DFT results

When trigonal Rb-Au-Zn compound Rb3Au3Zn4(10-13) surface (space group P-3m1) is calculated with r²SCAN, the E_surf is 0.46 J/m².
When orthorhombic strontium tin selenide (SrSn2Se4) (space group Cmcm) is calculated with r²SCAN+rVV10, the average volume per atom is 27.0 Å³/atom. Measurements on SrSn2Se4 (Fdd2) find a volume of 28.99 Å³/atom (293 K, diffraction).
We ran r²SCAN+U on monoclinic CaCrSiO5 (space group C2/c) and found that its m_h* (4° from c) is 0.16 mₑ, its hole effective mass at 4° from the a* axis is 5.0 mₑ and its hole effective mass along [010] is 7.3 mₑ.
We ran HSEsol on Rb2WOCl5 (space group I4mm) and found that its average volume per atom is 26.3 Å³/atom.
We ran r²SCAN on tetragonal Ti-Rh-Sn compound Ti2Rh2Sn (space group P4/mbm) and found that its elastic stiffness constant C11 is 244 GPa, its elastic stiffness constant C12 is 158 GPa, its elastic stiffness constant C13 is 107 GPa, its elastic stiffness constant C33 is 310 GPa, its elastic stiffness constant C44 is 61.0 GPa and its elastic stiffness constant C66 is 54.0 GPa.
We ran r²SCAN on rhombohedral ordered AlAs0.4P0.6 (space group R3m) ((0001) in-plane biaxial strain of -1.5%) and found that its minimum optical phonon frequency ω_min at the Γ point (imaginary modes negative) is 63.10 cm⁻¹, its mean clamped-ion dielectric constant is 7.631, its mean long-wavelength refractive index is 2.762 and its optical anisotropy Δn (n_e − n_o) is 0.025.
We ran r²SCAN on orthorhombic strontium erbium oxide (SrEr2O4) (space group Pnma) and found that its elastic stiffness constant C44 is 78.3 GPa, its elastic stiffness constant C55 is 67.3 GPa and its elastic stiffness constant C66 is 65.5 GPa.
We ran r²SCAN+U on monoclinic ZnNiGe2O6 (space group P21/c) and found that its E_hull is 53 meV per atom and its density is 5.35 g/cm3.
When tetragonal barium strontium cobalt phosphide (BaSrCo4P8) (space group P4/mmm) (external pressure of 12 GPa) is calculated with GGA-PBEsol, the average volume per atom is 15.2 Å³/atom.
We ran r²SCAN+rVV10 and r²SCAN on BaLa2Ge2S8 (space group Cc) and found that its highest longitudinal piezoelectric constant e is 0.28 C/m2, its maximum longitudinal piezoelectric coefficient d_33* is 12.7 pC/N, its maximum shear piezoelectric coefficient d is 19.3 pC/N, its magnitude of the hydrostatic piezoelectric coefficient d_h is 1.8 pC/N, its longitudinal piezoelectric g constant maximised over direction is 113 mV m/N and its maximum k_t² is 1.3 %.
When monoclinic lithium bismuth oxide (Li5BiO5) (space group C2/m) is calculated with r²SCAN, the average QTAIM atomic volume of Li is 3.3 Å3, the average QTAIM atomic volume of Bi is 11.9 Å3 and the average QTAIM atomic volume of O is 17.3 Å3.
We ran r²SCAN on monoclinic sodium calcium ruthenium oxide (NaCa2RuO6) (space group P21/c) and found that its spontaneous magnetization is 0.095 T and its electron spin polarisation at ε_F is 100 %.